Task: estimate the HSE (33% exact exchange) defect energies in mass action result for ZnTe:P (N_P = 10^19.38 cm⁻³, T<sub>growth</sub> = 1000 °C, anion share = 0.2).
Answer: log10 of the free hole concentration p in cm⁻³ 19.36 and base-10 logarithm of the compensating charge per cubic centimeter 17.83

Q: What does DFT (PBE) give for TiRu<sub>2</sub> [I4/mcm] (remark: doubtful: it includes the strain energy of another functional's geometry)?
A: The heat of formation is 0.10 eV per atom.

Q: What does PW91 give for the (110) face of TiRuNiGa [P4mm] (8.7 Å thick)?
A: The mean density of states in a window of roughly ±0.2 eV centred on E<sub>F</sub> is 0.500 states/eV per atom.

Q: What does r²SCAN+rVV10 give for K<sub>2</sub>ReBr<sub>2</sub>Cl<sub>4</sub> [I4/m]?
A: The magnetic moment per atom is 0.00 μ_B/atom.

Task: estimate the r2SCAN meta-GGA result for Mg2Pd5CdBi2 [R3m].
Answer: magnetic moment per atom 0.00 μ_B/atom

Task: estimate the DD-r²SCANH with spin-orbit coupling result for KAgZnS<sub>2</sub> [I-4m2].
Answer: DD-r2SCANH minimum direct gap minus fundamental gap 0.06 eV

Task: estimate the HSE06 hybrid DFT result for BaYO(BO3) [P-6].
Answer: calculated minimum vertical gap between the valence and conduction bands 5.54 eV

Q: What does r2SCAN meta-GGA give for TaO(AsO4) [P212121]?
A: The calculated minimum vertical gap between the valence and conduction bands is 4.24 eV.

Q: What does r2SCAN meta-GGA give for RbMnFeSe<sub>3</sub> [C222<sub>1</sub>]?
A: The magnetic moment per atom is 0.00 μ_B/atom.

Q: What does DFT (PBE) give for Li<sub>5</sub>N<sub>2</sub>H<sub>2</sub>(NH<sub>2</sub>) [P1]?
A: The D<sub>calc</sub> is 1.37 g/cm3, the energy relative to competing phases is 28 meV per atom and the atomisation energy per atom is 3.22 eV per atom.

Task: estimate the r2SCAN meta-GGA result for BaMnCuP<sub>2</sub> [Cmme].
Answer: V/N 20.0 Å^3/atom

Q: What does DFT-LDA give for wulfenite (PbMoO<sub>4</sub>) [I4<sub>1</sub>/a]?
A: The V/N is 13.9 Å^3/atom.
Experiment gives it a volume of 14.90 Å³/atom (diffraction).